DFT results

Nb3GaC (#221) / r²SCAN / elastic shear modulus 7 GPa / modulus of elasticity in tension 20 GPa
SrWN3 (#12) / r²SCAN / elastic shear modulus 51.1 GPa / modulus of elasticity in tension 131 GPa / Poisson's ratio ν 0.29 / volumetric mass density 6.86 g/cm³ / bulk modulus of elasticity 94.7 GPa / universal anisotropy 1.1
La3FeGaS7 (#173) / r²SCAN / elastic shear modulus 26.0 GPa / modulus of elasticity in tension 68.0 GPa / Poisson's ratio ν 0.31 / volumetric mass density 4.64 g/cm³ / bulk modulus of elasticity 58.1 GPa / universal anisotropy 0.63
Sc5Sb3 (#62) / r²SCAN / elastic shear modulus 44.4 GPa / modulus of elasticity in tension 112 GPa / Poisson's ratio ν 0.26 / volumetric mass density 5.26 g/cm³ / bulk modulus of elasticity 77.7 GPa / universal anisotropy 0.02
Ba3Ta4O12 (#123) / r²SCAN / elastic shear modulus 111 GPa / modulus of elasticity in tension 281 GPa
Fe6CSb2 (#164) / r²SCAN / elastic shear modulus 39 GPa / modulus of elasticity in tension 105 GPa
Remeika phase La3Co4Sn13 / r²SCAN / elastic shear modulus 48.5 GPa / modulus of elasticity in tension 122 GPa / Poisson's ratio ν 0.26 / volumetric mass density 8.14 g/cm³ / bulk modulus of elasticity 85.4 GPa / universal anisotropy 0.01
CuNiTe (#216) / r²SCAN / elastic shear modulus 22.4 GPa / modulus of elasticity in tension 62.9 GPa / Poisson's ratio ν 0.41 / volumetric mass density 8.39 g/cm³ / bulk modulus of elasticity 114 GPa / universal anisotropy 0.42
Fe3Co4Si (I-4m2) / r²SCAN / elastic shear modulus 90 GPa / modulus of elasticity in tension 234 GPa
C10H16Cl2N4O8 (P-1) / r²SCAN+rVV10 / elastic shear modulus 7.2 GPa / modulus of elasticity in tension 19.0 GPa / Poisson's ratio ν 0.33 / volumetric mass density 1.77 g/cm³ / bulk modulus of elasticity 16.2 GPa / universal anisotropy 4.4
Sc3SbTe3 (Pm-3m) / r²SCAN+rVV10 / elastic shear modulus 37 GPa / modulus of elasticity in tension 93 GPa
C49-TiSi2 / r²SCAN / elastic shear modulus 115 GPa / modulus of elasticity in tension 270 GPa [observed: TiSi2 (C49, Cmcm): Young's modulus 142 GPa (film, wafer curvature); TiSi2 (Fddd): shear modulus 116.9 GPa (single crystal, Hill average of Nakamura's measured elastic constants)]
Dy2Pd2In (#127) / r²SCAN / elastic shear modulus 36.6 GPa / modulus of elasticity in tension 97.1 GPa / Poisson's ratio ν 0.33 / volumetric mass density 9.99 g/cm³ / bulk modulus of elasticity 94.5 GPa / universal anisotropy 0.29
Cu3Te4 (C2/m) / r²SCAN+rVV10 / elastic shear modulus 15.7 GPa / modulus of elasticity in tension 40.2 GPa / Poisson's ratio ν 0.28 / volumetric mass density 7.01 g/cm³ / bulk modulus of elasticity 25.8 GPa / universal anisotropy 1.6
YTiF6 (#2) / r²SCAN+U / elastic shear modulus 14 GPa / modulus of elasticity in tension 25 GPa
La2InAl5 (Amm2) / r²SCAN / elastic shear modulus 39.0 GPa / modulus of elasticity in tension 97.1 GPa / Poisson's ratio ν 0.24 / volumetric mass density 4.71 g/cm³ / bulk modulus of elasticity 62.6 GPa / universal anisotropy 1.3
Sc2NiGa8 (#123) / r²SCAN / elastic shear modulus 47.2 GPa / modulus of elasticity in tension 121 GPa / Poisson's ratio ν 0.28 / volumetric mass density 6.56 g/cm³ / bulk modulus of elasticity 93.1 GPa / universal anisotropy 0.26
BiCuOS (#20) / r²SCAN / elastic shear modulus 13.9 GPa / modulus of elasticity in tension 38.7 GPa / Poisson's ratio ν 0.39 / volumetric mass density 6.94 g/cm³ / bulk modulus of elasticity 58.4 GPa / universal anisotropy 17
TbAl3 (#166) / r²SCAN / elastic shear modulus 55.7 GPa / modulus of elasticity in tension 135 GPa / Poisson's ratio ν 0.21 / volumetric mass density 5.13 g/cm³ / bulk modulus of elasticity 75.6 GPa / universal anisotropy 0.41 [observed: TbAl3 (hexagonal): density 5.124 g/cm³ (X-ray density)]
HfRhGe (#62) / r²SCAN / elastic shear modulus 87.4 GPa / modulus of elasticity in tension 227 GPa / Poisson's ratio ν 0.30 / volumetric mass density 12 g/cm³ / bulk modulus of elasticity 187 GPa / universal anisotropy 0.17
V3Mn3Ga2 (#224) / r²SCAN / elastic shear modulus 79 GPa / modulus of elasticity in tension 191 GPa
ordered CsSn0.5Ge0.5 (#112) / r²SCAN / elastic shear modulus 5 GPa / modulus of elasticity in tension 13 GPa
V4CoIr3 (#139) / r²SCAN / elastic shear modulus 113 GPa / modulus of elasticity in tension 295 GPa / Poisson's ratio ν 0.30 / volumetric mass density 13.1 g/cm³ / bulk modulus of elasticity 248 GPa / universal anisotropy 0.82
C7H14Cl2N4O2Zn (P-1) / r²SCAN+rVV10 / elastic shear modulus 5.2 GPa / modulus of elasticity in tension 13.5 GPa / Poisson's ratio ν 0.31 / volumetric mass density 1.78 g/cm³ / bulk modulus of elasticity 11.3 GPa / universal anisotropy 3.7
Ti3ZnN (#63) / r²SCAN / elastic shear modulus 106 GPa / modulus of elasticity in tension 262 GPa
SrLaAuSi3 (#69) / r²SCAN / elastic shear modulus 56.0 GPa / modulus of elasticity in tension 137 GPa / Poisson's ratio ν 0.22 / volumetric mass density 6.14 g/cm³ / bulk modulus of elasticity 80.5 GPa / universal anisotropy 0.21
CrTeBr (I41md) / r²SCAN+rVV10 / elastic shear modulus 19 GPa / modulus of elasticity in tension 49 GPa
Li2BeSiS4 (#82) / r²SCAN / elastic shear modulus 28.6 GPa / modulus of elasticity in tension 72.8 GPa / Poisson's ratio ν 0.28 / volumetric mass density 2.09 g/cm³ / bulk modulus of elasticity 54.1 GPa / universal anisotropy 1.3
BiPd2Te3 (#164) / r²SCAN+rVV10 / elastic shear modulus 23.4 GPa / modulus of elasticity in tension 62.4 GPa / Poisson's ratio ν 0.33 / volumetric mass density 8.87 g/cm³ / bulk modulus of elasticity 61.3 GPa / universal anisotropy 2.0
NiCr3Ru4(BO3)8 (#148) / r²SCAN / elastic shear modulus 106 GPa / modulus of elasticity in tension 272 GPa
Hf2Pt9In (#123) / r²SCAN / elastic shear modulus 94.3 GPa / modulus of elasticity in tension 250 GPa / Poisson's ratio ν 0.32 / volumetric mass density 19.1 g/cm³ / bulk modulus of elasticity 236 GPa / universal anisotropy 0.37
CuScS2 (#156) / r²SCAN / elastic shear modulus 41 GPa / modulus of elasticity in tension 107 GPa